At the r2SCAN with HSE06 band edges level, the P vacancy in Ir1 P1 S1 [No. 198] shows an unpaired electron count at charge +1 of 0.00, an unpaired electron count at charge 0 of 1, an unpaired electron count at charge -1 of 0.00 and an unpaired electron count at charge -2 of 1.
According to r2SCAN+SOC, hole carriers in As4 Ge1 Si1 Zn2 [No. 82] (remark: The undoped crystal's own electrons and holes change the coefficient by 10 μV/K or more up to 10¹⁸ per cm³ at 900 K, and the second set's often at heavier doping and lower temperature too. Those values hang on the gap, and on giving electrons and holes the same relaxation time. r2SCAN usually makes a gap too narrow. HSE06 gives these bands a gap of 1.34 eV) has a Seebeck coefficient (1e+18 cm⁻³ doping, 300 K) of 420 μV K⁻¹, a Seebeck coefficient (1e+19 cm⁻³ doping, 300 K) of 242 μV K⁻¹, a Seebeck coefficient (1e+20 cm⁻³ doping, 300 K) of 109 μV K⁻¹ and a Seebeck coefficient (1e+21 cm⁻³ doping, 300 K) of 41 μV K⁻¹.
According to r2SCAN meta-GGA, hexagonal FeGe has an atomic volume of 15 A^3/atom. Experiment gives FeGe (P213) a volume of 12.89 Å³/atom (diffraction).
At the r2SCAN+rVV10 level, Pd5PbAs [P4/mmm] (-2.4% biaxial strain in the (001) plane) shows a half-trace of the in-plane stress tensor (compression negative) of -5.498 GPa.
According to r2SCAN meta-GGA, Pt2 Sc1 Y2 [No. 127] has an imaginary part of the interband dielectric function at 0.5 eV of 78, an imaginary part of the interband dielectric function at 0.75 eV of 57, an imaginary part of the interband dielectric function at 1 eV of 42, an imaginary part of the interband dielectric function at 1.25 eV of 34, an imaginary part of the interband dielectric function at 1.5 eV of 26 and an imaginary part of the interband dielectric function at 2 eV of 17.
At the HSE06+SOC level, hole carriers in Au1 In1 S3 Sn1 [No. 63] shows a (PF/τ)_max (600 K) of 15 ×10¹⁰ W/(m K² s) and a (PF/τ)_max (900 K) of 25 ×10¹⁰ W/(m K² s).
At the HSE06 hybrid DFT level, Li3 O4 Ta1 [No. 12] shows a calculated bandgap of 4.1 eV. Experiment gives Li3 O4 Ta1 (alloy, Fm-3m) a band gap of 4.65 eV.
According to derived from r2SCAN and from the RPA on formation and cohesion (on r2SCAN's orbitals), HgAl2S4 [Fd-3m] has a random-phase approximation energy of formation relative to the DFT value of -0.09 eV/atom.